ordered In0.5Al0.5P in P3m1 was studied in DFT (PBEsol), where its length of lattice vector a equals 3.999 angstrom, its unit-cell parameter c equals 6.586 angstrom, its mass density equals 3.710 g/cm³ and its average nearest-neighbor distance equals 2.412 angstrom.
Within DFT (PBEsol), ordered Ga0.5Al0.5N in P4/mmm (-2.4% (001) biaxial strain) is found to have a length of lattice vector a of 2.856 angstrom, a unit-cell parameter c of 4.233 angstrom, a mass density of 5.998 g/cm³, an average nearest-neighbor distance of 2.019 angstrom, a shortest Ga nearest-neighbour distance of 2.019 angstrom and a maximum distance from Ga to its first-shell neighbors of 2.117 angstrom.
ordered CdS0.5Se0.5 in P-4m2 (-1.6% (001) biaxial strain) was studied in DFT (PBEsol), where its length of lattice vector a equals 4.147 angstrom, its unit-cell parameter c equals 6.098 angstrom, its mass density equals 5.317 g/cm³, its average nearest-neighbor distance equals 2.553 angstrom, its shortest Cd nearest-neighbour distance equals 2.532 angstrom and its maximum distance from Cd to its first-shell neighbors equals 2.617 angstrom.
Experiment gives AgAl (R-3m) a = 2.975, c = 26.884 Å (diffraction). AgAl in R-3m was studied in DFT (PBEsol), where its length of lattice vector a equals 2.915 angstrom, its unit-cell parameter c equals 26.57 angstrom, its mass density equals 6.872 g/cm³ and its average nearest-neighbor distance equals 2.718 angstrom.
ordered In0.5Al1.5O3 in R3 (+0.8% (0001) biaxial strain) was studied in DFT (PBEsol), where its length of lattice vector a equals 5.005 angstrom, its unit-cell parameter c equals 13.25 angstrom, its mass density equals 5.055 g/cm³, its average nearest-neighbor distance equals 1.907 angstrom, its shortest In nearest-neighbour distance equals 2.075 angstrom and its maximum distance from In to its first-shell neighbors equals 2.289 angstrom.
Within DFT (r2SCAN), ordered Zn0.75Cd0.25Te0.5Se0.5 in Cmm2 is found to have a length of lattice vector a of 8.481 angstrom, a unit cell dimension b of 8.533 angstrom and a unit-cell parameter c of 5.988 angstrom.
When Pd (Fm-3m) at ambient pressure is measured, a = 3.88 Å and the density is 12 g/cm³ (at STP). Within DFT (PBEsol), Pd (palladium) (under 2 GPa pressure) is found to have a length of lattice vector a of 3.863 angstrom, a mass density of 12.26 g/cm³, an average nearest-neighbor distance of 2.731 angstrom, a shortest Pd nearest-neighbour distance of 2.731 angstrom, a maximum distance from Pd to its first-shell neighbors of 2.731 angstrom and a volume change of -0.949 %.
Experiment gives unstrained Ti2AlC (211 MAX phase, P63/mmc) a density of 4.1 g/cm³. Experiment gives unstrained Ti2AlC (P63/mmc) a = 3.058, c = 13.649 Å (polycrystal). Within DFT (PBEsol), H-phase Ti2AlC (-0.75% (0001) biaxial strain) is found to have a length of lattice vector a of 3.015 angstrom, a unit-cell parameter c of 13.69 angstrom, a mass density of 4.152 g/cm³, an average nearest-neighbor distance of 2.278 angstrom, a shortest Al nearest-neighbour distance of 2.869 angstrom and a maximum distance from Al to its first-shell neighbors of 3.015 angstrom.